Simulation summary

At the r²SCAN+rVV10 level, Sr3GaO (strontium gallium oxide) [Pm-3m] shows a computed band gap of 0.00 eV.
At the HSE06 level, Ba2ReH7 [Cm] shows a computed band gap of 2.38 eV.
According to r2SCAN, YScInN3 [P2/m] has a computed band gap of 1.47 eV.
According to r²SCANh, tetragonal PbTiO3 [P4mm] has a computed band gap of 2.91 eV.
According to HSE06@PBE, Sr3Ta2O8 (strontium tantalum oxide) [R-3m] (uniaxial strain ∥ [1-100]: +1%) has a computed band gap of 5.71 eV.
According to r²SCAN+rVV10, Tl3CrNp2Te6 (thallium chromium neptunium telluride) [C2/m] has a computed band gap of 0.00 eV.
At the HSE03 level, LaNbB4 (lanthanum niobium boride) [P6/mmm] shows a computed band gap of 0.00 eV.
At the r²SCAN+rVV10 level, TlCdPaBr6 (thallium cadmium protactinium bromide) [P-31c] shows a computed band gap of 0.28 eV.
According to LAK, HfPd2P2 (hafnium palladium phosphide) [P-3m1] has a computed band gap of 0.00 eV.
At the r2SCAN level, Y5Sn13 [Immm] shows a computed band gap of 0.00 eV.
According to r2SCAN, intermetallic NiPd2Al3 [P4/mmm] has a computed band gap of 0.00 eV.
At the HSE06 level, AgBiSCl2 [Cmcm] shows a computed band gap of 1.97 eV.
Experiment gives SiSe2 (phase not stated) a band gap of 2.4 eV. According to r²SCAN+rVV10, orthorhombic silicon diselenide [Ibam] has a computed band gap of 2.01 eV.
In experiments on LiNbO3 (R3c), the optical gap is 3.78 eV. At the DD-r²SCANH level, rhombohedral lithium niobate [R3c] shows a computed band gap of 5.84 eV.
According to r2SCAN, Dy2AlS (dysprosium aluminum sulfide) [Cmcm] (remark: 4f levels left out) has a computed band gap of 0.00 eV.
According to LDA, Sn4Zn4Se7Te [P3m1] has a computed band gap of 0.00 eV.
At the HSE06 level, CsCeZnS3 (cesium cerium zinc sulfide) [Cmcm] shows a computed band gap of 3.28 eV.
At the HSE06 level, AgZn2AlTe4 (silver zinc aluminum telluride) [I-42m] shows a computed band gap of 1.98 eV.
According to HISS, Fe7InN2 (iron indium nitride) [Fm-3m] (+0.75% isotropic strain within the (001) plane) has a computed band gap of 0.00 eV.
In the lab, InGaP2 (alloy, F-43m) shows a band gap of 1.9 eV (295 K). At the r2SCAN level, InGaP2 (indium gallium phosphide) [P-4m2] shows a computed band gap of 1.44 eV.
According to HSE06, Rb2IrBrCl5 [I4mm] has a computed band gap of 0.93 eV.
At the PBEsol+DMFT level, intermetallic MoMn2Al [Fm-3m] (-1.5% isotropic strain within the (001) plane) shows a computed band gap of 0.00 eV.
According to LDA, intermetallic HfTaAl4 [F-43m] (using the HfZrAl4 cell parameters) has a computed band gap of 0.00 eV.
According to DD-PBE0, Cs2GeCl3Br [I4mm] (remark: doubtful: differences from other cells or methods may come from unequal k-meshes, smearings or other settings) has a computed band gap of 2.85 eV.